DFT results

| formula | space group | case | functional | remark | result | experiment |
|---|---|---|---|---|---|---|
| strontium triarsenide | No. 12 | - | r²SCAN+rVV10 | - | plasma frequency 0.97 eV; v_F,rms 3.81 ×10⁵ m/s; product of resistivity and mean free path 210 ×10⁻¹⁶ Ω m²; ħω_p,min 0.54 eV; maximum plasma frequency 1.33 eV; ρλ along the most favorable axis 116 ×10⁻¹⁶ Ω m² | - |
| BaTl2Sb | No. 99 | - | r²SCAN+rVV10 | - | ε_1 at 633 nm 11; imaginary dielectric function ε_2(633 nm) 20 | - |
| Ti3MoC2N2 | No. 99 | - | DFT-PBEsol | - | E_f -1.20 eV per atom | - |
| SrPdSi | No. 198 | - | r²SCAN + spin-orbit coupling | The undoped crystal's own electrons and holes change the coefficient by 10 μV/K or more up to 10²¹ per cm³ at 300 K, up to 10²¹ at 600 K and up to 10²¹ at 900 K, and the second set's often at heavier doping and lower temperature too. Those values hang on the overlap, and on giving electrons and holes the same relaxation time. HSE06 gives these bands no gap | σ/τ at zero doping and T = 300 K 130 ×10¹⁸ per Ω m s; σ/τ at zero doping and T = 600 K 130 ×10¹⁸ per Ω m s; σ/τ at zero doping and T = 900 K 130 ×10¹⁸ per Ω m s | - |
| Ba3Nb6Si4O26 | P-62m | (10-10) surface, ending in 2 O over Ba, from the bulk band edges | DFT (r2SCAN) | - | CBM depth below vacuum 4.75 eV | - |
| C20H18CdN8O10 | No. 2 | - | r²SCAN+rVV10 shifted to the HSE06 gap | - | theoretical excess of the optical onset over the energy gap 0.07 eV; direct absorption onset at α = 10 μm⁻¹ 2.68 eV; optical absorption coefficient for vertical transitions at a wavelength of 589 nm 0.00 per μm; ideal solar conversion efficiency of a 0.5 micron thick PV cell without phonon-assisted absorption 10.3 % | - |
| amorphous S56Si14Te30 | - | - | r²SCAN+rVV10 | a learned potential made the glass | ρ 3.379 g/cc; modulus of elasticity in tension 15.539 GPa; average coordination number Z 2.370; mean bond length 2.324 angstrom; formation energy E_f -0.193 eV per atom | - |
| indium(III) bromide | No. 70 | - | DFT (r2SCAN) | - | cell volume per atom 32.6 A^3/atom | InBr3 (C2/m): volume 30.33 Å³/atom (diffraction) |